YIrS3 (No. 62) / DFT (r2SCAN) / volume: 18.3 Å³/atom
CsCrTiF6 (No. 5) / r2SCAN+U / electrons per atom (filled shells, Cs 5p): 6.0 / band centre from the valence band top (filled shells, Cs 5p): -9.28 eV / electrons per atom (filled shells, Cr 3d): 4.3 / band centre from the valence band top (filled shells, Cr 3d): -1.78 eV / electrons per atom (filled shells, Ti 3d): 2.0 / band centre from the valence band top (filled shells, Ti 3d): -4.16 eV
CsCl-type ZrZn / DFT (LDA) / net moment: 0.00 μB/atom
Ag(111) deposited on BiAlO3(11-20) / r2SCAN+rVV10 with HSE06 band edges (remark: this method failed a lab check: a barrier's change between two metals on one substrate) / hole barrier: 2.79 eV
NiSn2F6 (No. 147) / r2SCAN+U+rVV10 / highest phonon frequency: 436 cm-1 / mean phonon frequency: 215 cm-1 / Debye temperature of the mean phonon frequency: 413 K / widest phonon gap: 0 cm-1 / zero point energy: 40.1 meV/atom / isochoric specific heat at 298 K: 0.491 J/(g K)
Zr3S4 (Cmmm), (111) surface / DFT (r2SCAN) / work function: 3.84 eV
YAsS4 (No. 2) / hybrid DFT (HSE06) / computed least direct gap: 2.44 eV / computed band gap with spin-orbit coupling: 2.38 eV
CaNi6As4 (No. 187) / DFT (r2SCAN) / mean interband ε2 from 800 to 2500 nm: 37
Na2BeB2O5 (C2/c) / DFT (r2SCAN) / volume: 10.3 Å³/atom; vs measured: volume 10.51 Å³/atom (293 K, diffraction)
double perovskite Ba2InNbO6 / DFT (r2SCAN) / shear modulus: 87.3 GPa / Young's modulus: 221 GPa / Poisson ratio: 0.26 / density: 6.70 g/cm³ / hydrostatic bulk modulus: 157 GPa / universal anisotropy index: 0.00
Ga2AlSb3 (No. 36) / hybrid DFT (HSE06) / lattice constant a: 13.01 Å / lattice constant b: 7.508 Å / lattice constant c: 7.141 Å / density: 5.064 g/cm³ / mean distance to the nearest neighbour: 2.657 Å / shortest distance between two atoms: 2.655 Å
crystalline Al3Tc/a-Al2O3 gate stack, interfacial oxygen 7 nm⁻² / DFT (r2SCAN) (remark: a learned potential made the glass; this method failed its lab check) / effective work function: 3.931 eV
Li2HgI4 (P-42m) / DFT (LDA) / elastic constant C13: 15.52 GPa / elastic constant C33: 23.29 GPa / elastic constant C44: 9.24 GPa / Poisson's ratio (Hill average): 0.340 / longitudinal speed of sound in a polycrystal: 2.214 km/s / transverse speed of sound in a polycrystal: 1.090 km/s
Ca-ended orthorhombic perovskite-structured CaZrO3(010)/Pb(111) interface / r2SCAN+rVV10 / spacing: 2.87 Å
Cu2CdGeSe3Te (No. 8), point defect S_Te, substitution level 1/4 / DFT (r2SCAN) / lattice constant a: 8.263 Å / lattice constant b: 8.242 Å / lattice constant c: 6.936 Å / mean distance from the doped site to its 4 nearest neighbours: 2.369 Å / change in volume per atom: -2.325 %
Rb3Y2NpTe6 (C2/m) / hybrid DFT (HSE06) / computed least direct gap: 2.23 eV